First-principles data

At the DFT (r2SCAN) level, MoNbSrBaO6 (space group F-43m) shows a theoretical density of 6.31 g/cm^3, a cohesive energy (E_coh) of 6.21 eV/atom and a density of states at the Fermi energy of 0.068 per eV per atom.

According to DFT (r2SCAN), AuLu3C (space group Pm-3m) has a shear modulus μ of 58 GPa and a Young's modulus of 145 GPa.

When RbClO4 (orthorhombic, Pnma) is measured, the formation enthalpy is -434.6 kJ/mol (298 K). According to DFT-PBE, rubidium perchlorate (RbClO4) (space group I41/amd) has a formation energy per atom of -0.63 eV/atom.

When La2NiMnO6 (cation-ordered double perovskite, P21/c) is measured, the saturation moment per atom is 0.45 μB (powder, 5 K, magnetometry). When La2NiMnO6 (double perovskite) is measured, the ordered moment is 3 μB (ceramic, for Mn, neutron diffraction). At the r²SCAN+U level, rhombohedral lanthanum nickel manganite (space group R-3) shows a maximum local moment m_max of 2.73 Bohr magnetons, a saturation magnetisation μ_0M_s of 0.50 T and a ferromagnetic stabilization energy relative to the lowest competing magnetic order of 25 meV per magnetic atom.